SnSiCS, isolated sheet, two layers, parallel, Sn over S; GGA-PBEsol (remark: doubtful); ionization potential (IP): 3.73 eV
ordered Cs<sub>0.5</sub>Rb<sub>0.5</sub>O in Pmmm, 2 + 2 superlattice; HSE06@PBE; calculated band gap E<sub>g</sub>: 3.48 eV
K<sub>2</sub>TaSbO<sub>6</sub> in Fm-3m; GGA-PBE; magnetic moment: 0.00 μ_B/atom
NaBaVO<sub>4</sub> in P-3m1; r²SCAN+U; mean atomic volume: 15.8 Å³/atom
PbSiF<sub>6</sub> in R-3m; r²SCAN+rVV10; heat of formation: -3.20 eV/atom
Zr2TiAlH in P4/mmm; PBEsol with the coupling to phonons; linear specific heat coefficient: 15.36 mJ/(mol K²)
Rb2MgCdF6 in P4/mmm; r²SCAN; mass density: 4.55 g/cc; cohesion energy: 4.06 eV/atom
SrNbS<sub>2</sub> in R-3m; r²SCAN; largest atomic magnetic moment: 1.85 μB; magnetization: 0.39 T
NiP in Pbca; r²SCAN+rVV10; mean atomic volume: 12.4 Å³/atom; vs experiment: volume 12.72 Å³/atom (diffraction)
AlPO<sub>4</sub> in C2/m, no spin; r²SCAN; mass density: 1.42 g/cc; cohesion energy: 5.89 eV/atom; vs experiment: AlPO4 (phase not stated): density 2.56 g/cm³ (specific gravity)
SrBiF<sub>6</sub> in Cmme; r²SCAN; mass density: 5.68 g/cc; cohesion energy: 4.13 eV/atom; electronic density of states at the Fermi level N(E<sub>F</sub>): 0.33 per eV per atom
LaNiSb3 in I4mm; r²SCAN; magnetic moment: 0.00 μ_B/atom
half-Heusler TiNiSn; GGA-PBEsol; lowest q = 0 optical phonon frequency ν<sub>opt</sub> (minus sign if imaginary): 225.7 cm-1; average lattice thermal conductivity at 300 K: 17.01 W/mK; orientation-averaged phonon thermal conductivity at 300 K for isotopically pure material: 17.90 W/mK; vs experiment: thermal conductivity 9 W/(m K) (half-Heusler, 298 K, approximate value, without excess Ni)
rock-salt YSe in Fm-3m; r²SCAN; mean atomic volume: 23.9 Å³/atom; vs experiment: volume 23.19 Å³/atom (diffraction)
Li2GeMoO6 in R-3; optB88-vdW; hole effective mass (harmonic mean over directions): 1.989 m0
Sr<sub>2</sub>InF<sub>7</sub> in Aem2; r²SCAN; magnetic moment: 0.00 μ_B/atom
LiPbCuO<sub>4</sub> in Imma; r²SCAN; magnetic moment: 0.00 μ_B/atom
Cr<sub>5</sub>O<sub>8</sub> in C2; r²SCAN+U; mass density: 5.05 g/cc; signed distance to the hull of all other phases (positive above): 21 meV atom⁻¹; electronic density of states at the Fermi level N(E<sub>F</sub>): 0.09 per eV per atom
La<sub>4</sub>Ac<sub>2</sub>TlIn in P4/mmm; r²SCAN+rVV10; heat of formation: -0.31 eV/atom
Li<sub>3</sub>CuMg<sub>2</sub>Se<sub>4</sub> in I-42m; HSE06; magnetic moment: 0.00 μ_B/atom
LuHg<sub>8</sub>Ga in R-3m, compare: mixture; LDA against the same mixture; LDA energy relative to the mixture of competing phases: 58 meV atom⁻¹
Rb<sub>2</sub>Sn<sub>2</sub>O<sub>3</sub> in C2/c; r²SCAN+rVV10; largest principal effective mass of holes: 0.33 m0; splitting between the top two valence bands at the VBM: 0.97 eV; smallest vertical gap to the next band up among states near the conduction band edge: 0.37 eV; closest approach in energy of the top valence band to the next lower band around the VBM: 0.85 eV; average effective mass of the heavier carrier: 0.36 m0
Na3ClI2 in P-3m1, -1.5% biaxial strain in the (0001) plane; GGA-PBE; ε<sub>s</sub>: 7.7
HgAu2SnSe4 in I-4; r²SCAN+rVV10; magnetic moment: 0.00 μ_B/atom